Computed values

Cs2BeInBr5 [I4/mcm, tetragonal] was studied in HSE, where its calculated band gap equals 4.06 eV. Within HSE, Ge2(OH)Br [Cm, monoclinic] is found to have a calculated band gap of 0.98 eV. Li2CuGe [F-43m, cubic] (at the lattice parameters of Li2AuGe) was studied in MS2, where its calculated band gap equals 0.00 eV. The (010) surface of HfTa2ZrNbC5 [Imm2] (9.0 Å film) was studied in GGA-PBEsol, where its calculated band gap equals 0.00 eV. NaLi2NbO4 [P3121] was studied in HSE, where its calculated band gap equals 6.23 eV. BaICl (barium chloroiodide) [Pnma, orthorhombic] was studied in r2SCAN+D3, where its calculated band gap equals 4.12 eV. Within optB86b-vdW, the (100) surface of β-Ga2O3 [C2/m] (6.0 Å film) is found to have a calculated band gap of 2.28 eV. Experiment gives bulk Ga2O3 (β, C2/m) an optical gap of 4.7 eV (single crystal, (100) face, UV transmission). Within GGA-PBE, CrB-type calcium monosilicide (pressurized to 2 GPa) is found to have a calculated band gap of 0.00 eV. ordered GeS0.5Te0.5 [R3m, rhombohedral] (biaxial ε_∥ = +1.5%, (0001) plane) was studied in LDA, where its calculated band gap equals 0.35 eV. Sn2PbSi [P3m1, trigonal] was studied in GGA-PBE, where its calculated band gap equals 0.00 eV. Within GGA-PBE, Pt3Sb [I4/mmm, tetragonal] (+1.5% shear, axes [100] and [001]) is found to have a calculated band gap of 0.00 eV. BaLa2Sn3O10 [P4/mmm, tetragonal] was studied in HSE, where its calculated band gap equals 3.97 eV. Within r2SCAN+rVV10, Ge2OCl2 [C2/m, monoclinic] is found to have a calculated band gap of 3.38 eV. SrZn2N2 [P-3m1, trigonal] was studied in r2SCANh, where its calculated band gap equals 1.60 eV. As measured, SrZn2N2 (P-3m1) has a band gap of 1.6 eV (powder). BaAl2B2O7 [R32, rhombohedral] was studied in GGA-PBEsol, where its calculated band gap equals 4.74 eV. In the lab, it shows an optical gap of 6.19 eV. CsCuF4 [I4/mcm, tetragonal] was studied in r2SCAN+rVV10, where its calculated band gap equals 2.05 eV. Within DD-r2SCANH with spin-orbit coupling, In2W3O12 (indium tungstate) [P2/c, monoclinic] is found to have a calculated band gap of 5.22 eV. Within HSE, CsCON [R-3c, rhombohedral] is found to have a calculated band gap of 5.63 eV. ordered W0.25Mo0.75Te2 [Imm2, orthorhombic] was studied in LDA, where its calculated band gap equals 0.66 eV. AlCl3 (aluminium chloride) [C2/m, monoclinic] was studied in PBE0, where its calculated band gap equals 7.34 eV. cubic aluminum antimonide (+0.75% [111] uniaxial strain) was studied in GLLB-SC, where its calculated band gap equals 1.99 eV. Experiment gives unstrained AlSb (sphalerite, F-43m) a band gap of 1.6 eV (298 K). Within HSE06+D3, BeIF [Cmc21, orthorhombic] is found to have a calculated band gap of 5.81 eV. Within HSE, γ-gallium(II) selenide [R3m, rhombohedral] is found to have a calculated band gap of 1.61 eV. In the lab, GaSe (R3m) shows a band gap of 2.0 eV. CoAlV2O8 [Cm] (no spin) was studied in r²SCAN, where its calculated band gap equals 1.15 eV. B2NP [P-4m2, tetragonal] (+1% strain along [001], no Poisson relaxation) was studied in HSE06@PBE, where its calculated band gap equals 1.41 eV. CsRbO [P2/m, monoclinic] was studied in HSE, where its calculated band gap equals 1.71 eV. Within HSE06@PBE, CaMg2Sb2 [P-3m1, trigonal] is found to have a calculated band gap of 1.33 eV. Within PBE0, 2H-silicon carbide [P63mc, hexagonal] (pressurized to 20 GPa) is found to have a calculated band gap of 3.86 eV. When SiC (2H, P63mc) at ambient pressure is measured, the band gap is 3.2 eV. CsKS3 [Cmc21] was studied in HSE, where its calculated band gap equals 2.27 eV. InTe (indium monotelluride) [Fm-3m, cubic] (pressurized to 4 GPa) was studied in r²SCAN, where its calculated band gap equals 0.00 eV. Measurements on InTe (tetragonal TlSe-type, I4/mcm) at ambient pressure find a band gap of 0.4 eV (77 K, scanning tunnelling spectroscopy). Ba2Zn3Bi4 [P4mm] was studied in r2SCAN+rVV10, where its calculated band gap equals 0.00 eV. Within HSE, CaPb2F6 [I4/mmm] is found to have a calculated band gap of 5.82 eV.